Simulation summary

Au<sub>9</sub>Pd<sub>2</sub>Ca<sub>3</sub> (Immm) was studied in r²SCAN, where its real permittivity ε′ at 633 nm equals -2.5 and its imaginary part of the dielectric function at 633 nm equals 13.
Within r²SCAN+U, by a search for non-collinear orders, Ba<sub>3</sub>Fe<sub>3</sub>O<sub>10</sub>As (P2<sub>1</sub>3) is found to have a M<sub>tot</sub> (noncollinear) of 0.00 μB per formula unit.
Within r²SCAN, KTm2Cu3Se5 (Cmcm) is found to have a C11 of 117 GPa, a C12 of 40.8 GPa, a C13 of 16.9 GPa, a C22 of 85.8 GPa, a C23 of 25.0 GPa and a C33 of 105 GPa.
Within r²SCAN, the (211) surface of pyrochlore calcium pyroniobate is found to have a surface formation energy of 1.74 J/m^2.
A neutral Hf vacancy (site 1 of 3) in Hf3S4Te2 (P3m1) (36-atom cell) was studied in HSE06+D3(BJ) (remark: doubtful: the cell, or its vacuum, may be too small for this result), where its electronic density of states near the Fermi level (within about 0.4 eV) equals 0.095 states/eV per atom.
Within MACE-MPA-0 (machine-learned potential), AlGa<sub>5</sub>N<sub>6</sub> (Cmmm) (-1% (001) biaxial strain) is found to have a strain energy E<sub>s</sub> of 1.775 meV per atom and a mean biaxial stress (tension positive) of -3.068 GPa.
Hf4MoSi3 (I4/mcm) was studied in r²SCAN, where its volume equals 17.2 Å³/atom.
TiMo2Si6 (C222) was studied in r²SCAN, where its Mo NQCC (absolute value) equals 1.53 MHz and its highest Mo NQR frequency equals 0.448 MHz.
Within r²SCAN with HSE06 band edges, a native Te interstitial (Te<sub>i</sub>) in lanthanum oxytelluride (La<sub>2</sub>O<sub>2</sub>Te) (I4/mmm) (at the chemical potential limit most favorable to the defect) is found to have an E<sub>f</sub>(q = +2, E<sub>F</sub> = E<sub>VBM</sub>) of 0.93 eV, an E<sub>f</sub>(q = +1, E<sub>F</sub> = E<sub>VBM</sub>) of 1.52 eV and an E<sub>f</sub>(q = 0, E<sub>F</sub> = E<sub>VBM</sub>) of 2.22 eV.
B vacancy in LaB3O6 (C2/c) (site 4e at 0 0.78 0.25) was studied in r²SCAN with HSE06 band edges (remark: further charges may be stable), where its ZPL position for electron capture by a center of charge -2 equals 4.30 eV, its lattice reorganization energy λ (e⁻ capture, initial q = -2) equals 1.31 eV, its mean phonon energy of the q → q − 1 electron-capture transition with q = -2 equals 103 meV, its classical barrier for nonradiative electron capture in the -2 charge state equals 1.70 eV, its PL peak position for radiative electron capture by the -2 charge state equals 2.99 eV and its free-to-bound emission linewidth at 300 K (electron capture in charge state -2) equals 0.88 eV.
SrNa<sub>4</sub>Cl<sub>6</sub> (Cmcm) was studied in r²SCAN, where its avg. Bader vol. (Na) equals 9.1 Å³, its avg. Bader vol. (Sr) equals 18.9 Å³ and its avg. Bader vol. (Cl) equals 34.2 Å³.
Within r²SCAN, Ga<sub>5</sub>P<sub>2</sub>As<sub>2</sub>Sb (R3m) (under an applied pressure of 1.5 GPa) is found to have a lowest q = 0 optical phonon frequency ν<sub>opt</sub> (minus sign if imaginary) of 40.52 cm⁻¹.
CaSrBa<sub>2</sub>O<sub>4</sub> (P2/m) was studied in r²SCAN (remark: without LO-TO splitting), where its highest optical phonon frequency at Γ equals 437 cm⁻¹.
KCu4As2 (R-3m) was studied in r²SCAN, where its optical absorption per unit volume of a small spherical particle in water between 400 and 700 nm equals 14 μm²/μm³ and its optical absorption per unit volume of a small spherical particle in water between 700 and 1350 nm equals 9.8 μm²/μm³.
Nb<sub>4</sub>RbBr<sub>11</sub> (Pmma) was studied in r²SCAN+rVV10, where its band-gap shift per unit pressure equals -11.2 meV/GPa, its computed dE_g/d ln V equals 0.30 eV, its computed hydrostatic deformation potential of the lowest direct gap (dE/d ln V) equals 0.09 eV and its bulk modulus (K) equals 26.9 GPa.
Within r²SCAN, Ti4Ni3Zn (R-3m) is found to have a density of states at the Fermi energy of 0.89 per eV per atom.
H in an interstitial position (H<sub>i</sub>) in Y<sub>2</sub>MoO<sub>12</sub>Se<sub>3</sub> (P-1) was studied in r²SCAN with HSE06 band edges, where its spectral width of the emission at T = 300 K (h⁺ capture, initial q = 0) equals 0.62 eV.
Nd₃AgSiS₇ (P6₃) was studied in r²SCAN (remark: 4f levels left out), where its computed E<sub>g</sub> (direct) equals 2.22 eV.
Within r²SCAN+rVV10, the orthorhombic FeAl<sub>3</sub>Si<sub>2</sub>(110)/MgCu2-type ScNi<sub>2</sub>(111) interface is found to have a W<sub>sep</sub> of 4.06 J/m^2, a shortest nearest-neighbor distance across the interface of 2.21 Å and a V<sub>CPD</sub> of -0.07 eV.
Within HSEsol, Al<sub>6</sub>NiTi (C2) (uniaxial [100] strain of -0.8%) is found to have a computed electronic band gap of 0.00 eV.
When URbF5 (P21/c) is measured, the volume is 16.43 Å³/atom (295 K, diffraction). Within r²SCAN+U, URbF<sub>5</sub> (P2<sub>1</sub>/c) is found to have a volume of 16.4 Å³/atom.
Within r²SCAN+rVV10, Bi<sub>4</sub>Cu<sub>3</sub>La<sub>3</sub> (I-43d) is found to have a volume of 25.2 Å³/atom.
HgCu<sub>2</sub>O<sub>4</sub> (I4<sub>1</sub>/a) (evaluated at temperature T = 600 K) was studied in r²SCAN, where its phonon frequency at which cumulative κ<sub>lat</sub> reaches 50% of the total equals 51 cm⁻¹ and its phonon frequency at which cumulative κ<sub>lat</sub> reaches 90% of the total equals 272 cm⁻¹.
Within r²SCAN with HSE06 band edges, interstitial Lu in Lu3AlO6 (Cmc21) is found to have a spectral width of the emission at T = 300 K (h⁺ capture, initial q = +1) of 0.69 eV.
Within GGA-PBEsol, MgYSn2 (I4/mmm) is found to have a volume of 23.8 Å³/atom.
NiCuAl (Imma) was studied in EAM (force field), where its volume equals 13.8 Å³/atom.
Within r²SCAN+U, SrTiF5 (C2/c) is found to have a conduction-band effective mass of 41.00 mₑ.
Within HSE, CsRbPbCl4 (I4mm) is found to have a computed electronic band gap of 3.35 eV.
Within r²SCAN+U, ZnMn2F6 (P42/mnm) is found to have an incompressibility of 102 GPa.
Within HISS, MgPbC<sub>2</sub>O<sub>6</sub> (R-3) is found to have a computed E<sub>g</sub>^dir of 6.590 eV, a hole effective mass (harmonic mean over directions) of 2.083 mₑ, a G<sub>H</sub> of 39.14 GPa, a Young's modulus (Voigt–Reuss–Hill average) of 102.8 GPa, an elastic stiffness constant C<sub>11</sub> of 198.4 GPa and an elastic stiffness constant C<sub>12</sub> of 72.93 GPa.
Within r²SCAN+rVV10, CuCs<sub>5</sub>PoO<sub>2</sub> (P4/mmm) is found to have an energy separation between the two highest valence bands of 0.00 eV.
CuPdSrAs<sub>2</sub> (P4/nmm) was studied in r²SCAN, where its width of the energy range where the principal components of Re ε differ in sign equals 0.00 eV and its ⟨ε<sub>2</sub>^inter⟩ (800–2500 nm) equals 32.